Simulation summary

Formula, Symmetry, Functional, Remark, E_f [eV/atom], experimental value
Y2Zn17, R-3m, r²SCAN, -, -0.28, "formation enthalpy = -533 kJ/mol, or -0.291 eV/atom (298 K, Zn vapour pressure)"
LiAlGe6, P-1, r2SCAN+rVV10, -, -0.07, -
As₂CoO₆, #162, r²SCAN, not the ground state, -1.32, -
Sc₉Hf₂Zr intermetallic, #123, r²SCAN, -, 0.11, -